crystal & symmetry & case & theory & remark & static ε$_{r}$ & lab value \\
\hline
hexagonal ordered Ge$_{0.5}$Si$_{0.5}$C & P-6m2 & -0.5% uniaxial strain along [0001] & PBEsol+D3(BJ)-ATM & - & 22.2 & - \\
orthorhombic KH$_{2}$PO$_{4}$ & - & - & DFT-r2SCAN & - & 5.9 & static permittivity 4.9 (low-temperature value from linear fit of data 15 mK to 7 K, extrapolated to 0 K) \\
rhombohedral MgGeTe$_{2}$ & R-3m & - & r²SCAN+rVV10 & - & 185.7 & - \\
half-Heusler TaFeSb & - & - & DFT-PBEsol & - & 35.6 & - \\
orthorhombic Ca$_{2}$MgN$_{2}$ & Cmc2$_{1}$ & - & r²SCAN+rVV10 & - & 17.3 & - \\
orthorhombic ErSCl & Pmmn & - & r²SCAN+rVV10 & - & 10.1 & - \\
CsBrF & I4/mmm & - & DFT-r2SCAN & - & 9.6 & - \\
trigonal ScInGaN$_{3}$ & P3m1 & - & DFT-PBEsol & - & 46.7 & - \\
alpha-CsCl & - & at 1.5 GPa & DFT (LDA) & - & 6.6 & CsCl (Pm-3m) at ambient pressure: static permittivity 7.2 (infrared reflectivity oscillator fit) \\
Tl3AsS3 & R3m & - & DFT-PBEsol & doubtful & 25.6 & - \\
3C-AlN & - & +2% uniaxial strain along [001], other dimensions held & DFT-r2SCAN & - & 8.2 & AlN (F-43m): static permittivity 8.07 (film, from the ellipsometric dielectric function) \\
tetragonal Cd$_{2}$ZnS$_{3}$ & I-4m2 & - & DFT-PBEsol & doubtful & 9.7 & - \\
wurtzite AlSb & P6$_{3}$mc & +0.5% biaxial strain in the (11-20) plane & DFT-PBE & doubtful & 13.2 & unstrained AlSb (zincblende, F-43m): static permittivity 11.21 (300 K) \\
CaSn(BO3)2 & R-3 & - & DFT-r2SCAN & - & 8.5 & - \\
tetragonal RbKTc$_{2}$O$_{8}$ & I-4 & - & DFT-PBEsol & - & 5.8 & - \\
monoclinic RbGaAl$_{2}$Te$_{5}$ & Cm & - & r²SCAN+rVV10 & - & 10.1 & - \\
monoclinic BeBrCl & C2/m & - & PBE+D3 & - & 3.8 & - \\
B4 MgO & - & +1% biaxial strain in the (11-20) plane & DFT-PBEsol & - & 6.1 & unstrained MgO (cubic, Fm-3m): static permittivity 9.6 \\
trigonal LaScO$_{3}$ & P3m1 & on the lattice of LaYO3 & DFT-PBEsol & - & 29.5 & unstrained LaScO3 (Pnma): static permittivity 30 (298 K) \\
monoclinic BiNbO$_{4}$ & P2/c & - & DFT-HSE06 & - & 76.0 & BiNbO4 (phase not stated): static permittivity 43 (ceramic, at microwave frequency, Nb may be partly substituted by V) \\
monoclinic Sc$_{5}$InN$_{6}$ & P2/m & - & DFT-PBE & doubtful & 56.6 & - \\
orthorhombic BaCl$_{2}$ & Pnma & - & DFT-PBEsol & - & 10.4 & static permittivity 9.81 (298 K) \\
MgZn2Se3 & P3m1 & - & DFT (LDA) & - & 9.1 & - \\
AlGa3P3As & Cm & - & DFT-r2SCAN & - & 11.3 & - \\
monoclinic PdAsP & Cc & - & DFT-r2SCAN & - & 21.2 & - \\
K2PdC2 & P-3m1 & - & DFT-PBEsol & - & 11.3 & - \\
tetragonal CaAgTeF & P4/nmm & - & DFT-PBEsol & - & 17.0 & - \\
Ga2Te5 & I4/m & - & DFT-PBEsol & doubtful & 25.5 & - \\
zinc-blende AlP & F-43m & +0.8% biaxial strain in the (110) plane & DFT-PBE & - & 10.5 & unstrained AlP (F-43m): static permittivity 9.8 (compilation) \\
Ga2AlN3 & Imm2 & -1% uniaxial strain along [010] & DFT-r2SCAN & - & 9.1 & - \\
rocksalt LiI & - & - & DFT (LDA) & - & 13.1 & static permittivity 16.85 \\
tetragonal ordered ZnTe$_{0.5}$S$_{0.5}$ & P-4m2 & - & DFT-PBEsol & doubtful & 11.0 & - \\